According to lab measurements, H5C6N2Cl (P-1, 28 atoms per cell, 123 K, diffraction) has a volume of the unit cell of 353.2 Å³.

In the laboratory, ZnS (wurtzite, P63mc, 4 atoms per cell) shows a volume of the unit cell of 78.82 Å³.